Simulation summary

| Compound | Space group | Case | experiment | Functional | Remark | Result |
|---|---|---|---|---|---|---|
| C18H12N2O4Zn | P-1 | - | - | r2SCAN+rVV10 | - | mean Bader charge (N) -1.32 e; mean Bader charge (H) 0.09 e; mean Bader charge (Zn) 1.39 e; mean Bader charge (C) 0.29 e; mean Bader charge (O) -1.27 e |
| YbMnGe | P-62m | - | - | r²SCAN | - | sizes of spin moments (with spin-orbit coupling, Yb) 0.18 μB; sizes of spin moments (with spin-orbit coupling, Mn) 3.95 μB |
| Ba6Zn2HgIn3 | Immm | +4.5% shear strain between [010] and [100] | - | HSE | - | density of states within about 0.4 eV of the Fermi level 0.678 states/eV per atom; energy relative to the unstrained cell 4.410 meV/atom; shear stress 0.850 GPa |
| titanium gallium silicide Ti5Ga2Si2 | Cmce | - | - | r²SCAN | - | electrons per atom (filled shells, Ti 3d) 3.0; band centre from the Fermi level (filled shells, Ti 3d) -1.57 eV; electrons per atom (filled shells, Ga 4s) 1.3; band centre from the Fermi level (filled shells, Ga 4s) -6.46 eV; electrons per atom (filled shells, Ga 4p) 2.5; band centre from the Fermi level (filled shells, Ga 4p) -2.18 eV |
| yttrium aluminum germanide YAlGe | Cmcm | - | - | r2SCAN+D3(BJ) | - | formation energy -0.61 eV per atom |
| Ca7Sb3N2 | I4/mmm | - | - | r²SCAN | - | bulk modulus 55 GPa |
| silver copper tantalum sulfide Ag2CuTaS4 | Pmn2_1 | - | - | r2SCAN+rVV10 | - | formation energy -0.57 eV per atom |
| IrPtRu2Ni4Si4 | I4mm | - | - | vdW-DF-C09 | - | density of states within about 0.4 eV of the Fermi level 0.846 states/eV per atom; largest spin moment on one atom 0.000 μB |
| Zr0.5La0.38Si0.12O1.81 glass | - | - | - | r2SCAN+rVV10 | a learned potential made the glass | Cahill-Pohl minimum thermal conductivity at 300 K 0.92 W/(m K); Cahill-Pohl minimum thermal conductivity at high temperature 1.0 W/(m K); longitudinal speed of sound 5.39 km/s; transverse speed of sound 2.76 km/s |
| Ca3Al2Ge3 | Pnma | - | - | r²SCAN | - | states at the Fermi level per eV per atom of its element (Ca 3d) 0.026; states at the Fermi level per eV per atom of its element (Al 3p) 0.012; states at the Fermi level per eV per atom of its element (Ge 4s) 0.002; states at the Fermi level per eV per atom of its element (Ge 4p) 0.043 |
| (310)-oriented GaTi3Ge3TaO16 surface | Cmmm | - | - | r²SCAN | - | surface energy 1.33 J/m² |
| Ti4MnFe intermetallic | P4/mmm | - | - | r²SCAN | - | resistivity times mean free path along worst axis 34.7 ×10⁻¹⁶ Ω m²; spin polarisation of current 32 % |
| VRu3 intermetallic | Pmm2 | - | - | r²SCAN | - | states at the Fermi level 0.89 per eV per atom |
| rhodium antimonide Rh3Sb | I4/mmm | - | - | r²SCAN | - | magnetic moment 0.39 μB per atom |
| zirconium molybdenum oxide ZrMo2O8 | C2/m | O-site C, 8j site at (0.11, 0.24, 0.82) | - | r2SCAN+rVV10 with HSE06 band edges | - | unpaired electrons (charge +4) 0.00; unpaired electrons (charge +2) 0.00; unpaired electrons (charge +1) 1; unpaired electrons (charge 0) 0.00 |
| LiRuAl2 intermetallic | Fm-3m | (210) slab | - | r²SCAN | - | work function 3.87 eV |
| 3R-TaS2 | - | - | - | r2SCAN+rVV10 | - | nearest neighbours (Ta–S) 2.47 Å |
| iron germanide Fe5Ge3 | Im-3m | - | Fe5Ge3 (B8_2, P63/mmc): ordered moment = 1.3 μB (for Fe, 0 K, 2a site); Fe5Ge3 (hexagonal, P63/mmc): magnetic anisotropy constant = -0.5 MJ/m³ (298 K, K1) | rVV10 | - | elastic constant C44 100.5 GPa; highest zone-centre vibration of the computed cell 290.5 cm⁻¹; largest spin moment on one atom 2.542 μB; magnetocrystalline anisotropy (positive for an easy axis) 0.000 meV/atom; magnetocrystalline anisotropy per volume (positive for an easy axis) 0.000 MJ/m³; orbital moment of the most magnetic element -0.001 μB |
| MgCoGa5 intermetallic | P4/mmm | - | - | r²SCAN | - | interband ε2 (3 eV) 25; interband ε2 (5 eV) 6.0 |
| C22H32N4O4 | P-1 | - | - | r2SCAN+rVV10 | - | bulk over shear modulus 2.29; longitudinal sound speed 3.88 km/s; transverse sound speed 2.04 km/s; mean sound speed 2.28 km/s; Debye temperature 335 K; minimum lattice thermal conductivity 1.1 W/(m K) |
| calcium platinum silver germanide Ca2Pt4AgGe3 | P-4m2 | - | - | r²SCAN | - | states at Fermi level with spin-orbit coupling 0.51 per eV per atom |
| TiPd5Zn4 intermetallic | P4/mmm | - | - | r²SCAN | - | formation energy -0.59 eV per atom |
| CaSnTeO6 | P312 | holes | - | HSE06+SOC | The holes are so heavy that they may hop rather than move in bands, which the calculation assumes | highest power factor over relaxation time (300 K) 13 ×10¹⁰ W/(m K² s); highest power factor over relaxation time (600 K) 18 ×10¹⁰ W/(m K² s); highest power factor over relaxation time (900 K) 18 ×10¹⁰ W/(m K² s) |
| TaNbCo3Ag intermetallic | R3m | - | - | HSE | - | lowest optical phonon at the zone centre (negative if imaginary) -54.53 cm⁻¹ |
| monoclinic TaRbO3 | - | Ta-site vanadium, Wyckoff position 4i (0.26, 0, 0.7) | - | DD-RSH-CAM | - | transition level above valence band (+1/0) 2.44 eV; transition level below conduction band (+1/0) 4.56 eV; transition level above valence band (0/-1) 2.84 eV; transition level below conduction band (0/-1) 4.15 eV |
| YPd4Zn2Al | R-3m | - | - | r²SCAN | - | electrons per atom (filled shells, Al 3p) 2.5; band centre from the Fermi level (filled shells, Al 3p) -3.74 eV |
| CuMg5O6 | C2/m | (10-1) surface, ending in O over CuMg5O4 | - | r²SCAN | - | surface energy 0.87 J/m² |
| alpha-RuP4 | P21/c | (010) surface, ending in P over P and Ru, from the bulk band edges | - | HSE | - | surface ionization energy 5.65 eV |
| MnCo2Ni8 intermetallic | C2/m | - | - | r²SCAN | - | elastic constant (C11) 362 GPa; elastic constant (C12) 164 GPa; elastic constant (C13) 96.7 GPa; elastic constant (C22) 272 GPa; elastic constant (C23) 171 GPa; elastic constant (C33) 360 GPa |
| molybdenum nitride MoN | P6_3/mmc | - | MoN (P63mc): shear modulus = 190 GPa (ultrasonic sound velocities) | r²SCAN | - | shear modulus 227 GPa; Young's modulus 567 GPa |
| scandium nickel hydride ScNiH3 | Cmcm | - | - | r²SCAN | - | volume 7.8 Å³ per atom |
| SiTe2 | P21/c | - | - | HSE06+SOC | - | undoped Seebeck coefficient (600 K) -150 μV/K; undoped Seebeck coefficient (900 K) -170 μV/K |